Simulation summary

| crystal | space group | system | experimental value | theory | result |
|---|---|---|---|---|---|
| orthorhombic La-Mg-Au-Sn compound La3Mg2Au3Sn | Amm2, orthorhombic | - | - | r²SCAN | interband part of Im ε(ω) at a photon energy of 0.5 eV 45; interband part of Im ε(ω) at a photon energy of 0.75 eV 37; interband part of Im ε(ω) at a photon energy of 1 eV 35; interband part of Im ε(ω) at a photon energy of 1.25 eV 33; interband part of Im ε(ω) at a photon energy of 1.5 eV 33; interband part of Im ε(ω) at a photon energy of 2 eV 20 |
| monoclinic Y4PTe2S | P2/m, monoclinic | - | - | r²SCAN+rVV10 | volume 25.2 Å³/atom |
| NdAlO3 perovskite | R-3c, rhombohedral | electrons as charge carriers | - | HSE06 | Seebeck coefficient at 600 K and a carrier concentration of 1e+18 cm⁻³ -620 μV K⁻¹; Seebeck coefficient at 600 K and a carrier concentration of 1e+19 cm⁻³ -422 μV K⁻¹; Seebeck coefficient at 600 K and a carrier concentration of 1e+20 cm⁻³ -228 μV K⁻¹; Seebeck coefficient at 600 K and a carrier concentration of 1e+21 cm⁻³ -71 μV K⁻¹ |
| bertrandite Be4Si2O7(OH)2 | - | - | a = 8.713, b = 15.268, c = 4.568 Å (diffraction, on the paper's own axes) | r²SCAN+D3 | unit cell dimension a 8.657 Å; unit-cell parameter b 15.095 Å; lattice parameter c 4.544 Å |